- HfTi2TaS2Te5Se (#6): rVV10 formation energy per atom -0.83 eV/atom
- LiCaSbS (#129): r2SCAN volume 22.2 A^3/atom
- VZr3Se5Te3 (#156): optB88-vdW magnetic moment per atom 0.11 μB per atom
- alpha-Ga4GeO8 (#12), Al-on-Ge substitution (AlGe): HSE06 (remark: further charges may be stable) ZPL energy for electron capture by the 0 charge state 3.30 eV, lattice relaxation energy for electron capture by the 0 charge state 1.30 eV, average vibrational quantum for electron capture by a centre of charge 0 61 meV, lower bound on the electron–phonon coupling strength (Huang–Rhys S) for electron capture at defect charge 0 21.2, classical barrier for nonradiative electron capture in the 0 charge state 0.77 eV, emission peak energy for radiative electron capture in charge state 0 2.00 eV
- (0 0 1)-oriented BaPd2P2 surface (#123), terminated by a half layer of Ba, with P beneath: r2SCAN electron work function 1.43 eV
- IrTe2 (Pa-3): r2SCAN G-modulus 61.2 GPa, Young's modulus 157 GPa, Poisson's ratio 0.28, calculated density 10.8 g/cm³, bulk modulus under hydrostatic loading 121 GPa, universal anisotropy index A^U 0.18; vs experiment: bulk modulus = 126 GPa (powder); IrTe2 (P-3m1): density = 10.3 g/cm³ (X-ray density)
- Au6GaAl2 (#15): r2SCAN aluminum 3p occupation number per atom 2.3, centroid of the occupied Al 3p PDOS (E_F = 0) -4.42 eV
- cubic CuI(100)/ZnSnAs2(100), fit 3: r2SCAN+rVV10 shortest interatomic distance across the interface 2.30 Å
- Ga3Cl7 (#33): r2SCAN+rVV10 G-modulus 5.6 GPa, Young's modulus 14.6 GPa, Poisson's ratio 0.29, calculated density 2.88 g/cm³, bulk modulus under hydrostatic loading 11.7 GPa, universal anisotropy index A^U 1.4; vs experiment: density = 2.74 g/cm³
- Zr5C4N (R-3m), (0001) surface, ending in half a plane of N over Zr: r2SCAN surface energy σ 2.82 J/m2
- LiBaNpF8 (P1): r2SCAN+U magnetic moment per atom 0.18 μB per atom
- Sc3IrO6 (#148): PBEsol volume 11.6 A^3/atom
- FrCoBr3 (#194), neutral missing Br atom (VBr), relative to the pure elements, supercell of 30 atoms: r2SCAN E_form 1.75 eV
- LuSBr (#59), negative charge carriers (e⁻): HSE06 + spin-orbit coupling Seebeck coefficient at 300 K and a carrier concentration of 1e+18 cm⁻³ -502 μV K⁻¹, Seebeck coefficient at 300 K and a carrier concentration of 1e+19 cm⁻³ -313 μV K⁻¹, Seebeck coefficient at 300 K and a carrier concentration of 1e+20 cm⁻³ -174 μV K⁻¹, Seebeck coefficient at 300 K and a carrier concentration of 1e+21 cm⁻³ -80 μV K⁻¹
- (1 0 0)-oriented CuSbF6 surface (#225), F-terminated, with CuSbF4 beneath: r2SCAN surface energy σ 0.18 J/m2
- AgCdO2 (#12): r2SCAN nearest-neighbour Ag–O distance 2.06 Å, nearest-neighbour Cd–O distance 2.33 Å
- Ba2CuAu6Bi (C2/m): r2SCAN ε_2 at 3 eV excluding the intraband (Drude) term 8.5, ε_2 at 5 eV excluding the intraband (Drude) term 5.4
- Mn3Co3Ga2 (#47): r2SCAN bulk modulus K 103 GPa
- W2CoRuCu3Ni (#12): HSEsol average DOS within approximately ±0.4 eV of the Fermi level 0.396 states/eV per atom, spin polarization ratio near the Fermi energy -4.04 %, highest spin moment of any atom 2.193 Bohr magnetons
- Mo2SiO5 (#12), spin-unpolarized: r2SCAN volume 11.8 A^3/atom
- Zr3RhPd2Al3 (#189): r2SCAN electric field gradient (EFG) V_zz at palladium nuclei 14.0 ×10²¹ V/m², electric field gradient asymmetry η at the palladium nucleus 0.00, magnitude of C_Q(Pd) 224 MHz, frequency of the uppermost Pd NQR line 67.2 MHz, electric field gradient (EFG) V_zz at aluminum nuclei -0.10 ×10²¹ V/m², electric field gradient asymmetry η at the aluminum nucleus 0.80
- Tb2Si2O7 (P-1), (01-1) surface, ending in 3 O over O: r2SCAN surface energy σ 1.11 J/m2
- AgAlCl5 (#15): r2SCAN+rVV10 maximum sphere-projected spin moment 0.29 Bohr magnetons, total energy of the lowest non-AM ordering minus that of the lowest AM ordering -1.6 meV per magnetic atom
- Tl2Rh2SnS6 (#162): r2SCAN valence-band separation E_v1 − E_v2 0.00 eV
- YAgHgCd (#216): r2SCAN DOS at the Fermi level 0.38 per eV per atom
- LaHoPdSe3 (P21/m): r2SCAN lanthanum 5d occupation number per atom 1.8, lanthanum 4f occupation number per atom 0.2, centroid of the occupied La 4f PDOS (E_VBM = 0) -2.13 eV, holmium 5d occupation number per atom 1.9, palladium 4d occupation number per atom 9.3, centroid of the occupied Pd 4d PDOS (E_VBM = 0) -2.22 eV
- Li2Ni3AlO6 (#5): r2SCAN calculated E_g 0.61 eV
- BaAm2Si2S8 (#9): r2SCAN E above hull 16 meV/atom, cohesive energy 4.59 eV/atom, calculated density 4.81 g/cm³, formation energy per atom including spin-orbit coupling -1.561 eV/atom
- YSc2MgCu4 (#166): r2SCAN electric field gradient (EFG) V_zz at yttrium nuclei -5.09 ×10²¹ V/m², electric field gradient asymmetry η at the yttrium nucleus 0.00, electric field gradient (EFG) V_zz at scandium nuclei 2.49 ×10²¹ V/m², electric field gradient asymmetry η at the scandium nucleus 0.00, magnitude of C_Q(Sc) 13.2 MHz, frequency of the uppermost Sc NQR line 2.83 MHz
- Sr2Au2BiSb (#187): r2SCAN+rVV10 nearest-neighbour Au–Bi distance 2.75 Å, nearest-neighbour Au–Sb distance 2.75 Å, nearest-neighbour Sr–Sb distance 3.48 Å
- Cu2CdSnTe4 (#121): r2SCAN+rVV10 average phonon wavenumber 115 1/cm, equivalent Debye temperature for the first phonon frequency moment 221 K, width of the widest forbidden frequency range between phonon bands 0 1/cm, vibrational zero-point energy 21.5 meV/atom, c_v at 298 K 0.223 kJ/(kg K)
- Sr4NiAu (#15): r2SCAN DOS at E_F with SOC 0.64 per eV per atom